Simulation summary

According to r2SCAN, L21 Ni2MnIn has a spin magnetic moment μ_S on the nickel atom of 0.55 Bohr magnetons. Experiment gives Ni2MnIn (Fm-3m) an ordered moment of 0.2 μB (for Ni, 50 K, neutron powder diffraction).

At the r2SCAN level, θ-dinickel silicide shows a lightness (L*) of 74, a CIELAB a* (+ red, − green) of 2, a CIE b* of 9 and a C* value in CIELAB color space of 9.

At the r²SCAN+rVV10 level, rubidium lead bromide (space group Cmcm) shows an effective hole mass along the crystallographic c axis of 0.45 m_0, an effective mass of holes in the b direction of 1.0 m_0 and a m_h* along a of 1.1 m_0.

According to r²SCAN shifted to the HSE06 gap, Sr2CeZrO6 (space group P2_1/c) has an optical absorption edge at 1 μm⁻¹ (direct transitions only) of 4.62 eV, a calculated offset of the absorption onset above the band gap of 0.28 eV, an optical absorption edge at 10 μm⁻¹ (direct transitions only) of 4.69 eV, an α_dir(589 nm) of 0.00 per μm and an ideal solar cell efficiency η (thickness L = 0.5 μm, direct absorption) of 0.0 %.

According to r²SCAN with HSE06 band edges, a Ba monovacancy (VBa) in BaAl4O7 (space group Pmn2_1) has a charge-state transition level (2−/−) referenced to the VBM of 2.25 eV and a charge-state transition level (2−/−) under the CBM of 3.81 eV.

At the r2SCAN level, Zn2CrN3 (space group Cmc2_1) (at 300 K) shows a phonon frequency below which 50% of the heat is carried of 61 cm-1 and a phonon frequency below which 90% of the heat is carried of 107 cm-1.

At the HSE06 level, interstitial Ag (Ag_i) diffusion in bulk 2H-molybdenum disulphide (q = +1) (remark: this method missed its lab check) shows an E_m in the (0 0 1) plane of 0.40 eV.

According to G0W0+BSE, rubidium pentafluoroantimonate (space group Cmcm) has a binding energy of the first direct exciton of 1.731 eV, an E_X (lowest bright state) of 6.255 eV and an index of refraction at 589 nm (excitons included) of 1.573.

At the AM05 level, inverse perovskite Sc3InN (remark: without LO-TO splitting) shows a top zone-centre optical mode of 485 cm-1.

At the r²SCAN+rVV10 level, I41/amd TiO2(101) on Fdd2 Au2O3(010) shows a work of separation per unit area of 2.17 J/m^2, a minimum distance across the interface d_min of 2.00 angstrom and an interface dipole potential of 0.168 eV.

At the r2SCAN level, CaRhGe2 (space group Cmcm) shows a formation energy of -0.7 eV atom⁻¹.

According to MACE-MPA-0 (machine-learned potential), FeCoNi2B4 (space group Pm) has a B_0 of 259 GPa.

According to r2SCAN, Li4Hf2TiS6 (space group P2_1/m) (remark: the magnetic order is undecided) has a maximum local magnetic moment of 0.83 Bohr magnetons, a μ_0M of 0.06 T, an abs(P(E_F)) of 45 % and a min(E_non-FM) − E_FM of 4 meV per magnetic atom.

According to LDA, the AlNbCN(11-20) surface (space group P3m1) (4.8 Å film) (remark: doubtful: it includes the strain energy of another functional's geometry) has a surface energy σ of 2.0 J/m^2.

At the r²SCAN + spin-orbit coupling level, CuInZrSe2S (space group Cmcm) (remark: The undoped crystal's own electrons and holes change the coefficient by 10 μV/K or more up to 10¹⁸ per cm³ at 600 K and up to 10¹⁹ at 900 K, and the second set's often at heavier doping and lower temperature too. Those values hang on the gap, and on giving electrons and holes the same relaxation time. r2SCAN usually makes a gap too narrow. HSE06 gives these bands a gap of 0.79 eV) shows an intrinsic conductivity per unit relaxation time (σ/τ) at T = 300 K of 0.00039 ×10¹⁸ per Ω m s, an intrinsic conductivity per unit relaxation time (σ/τ) at T = 600 K of 0.083 ×10¹⁸ per Ω m s and an intrinsic conductivity per unit relaxation time (σ/τ) at T = 900 K of 0.66 ×10¹⁸ per Ω m s.

According to r²SCAN + spin-orbit coupling, TlPd2S3 (space group P-3m1) has a SOC-induced valence-band spin splitting of 0.00 meV, an α (VB spin splitting) of 0.00 eV Å, a conduction-electron spin splitting of 0.00 meV and a k-linear conduction-band spin-splitting coefficient of 0.00 eV Å.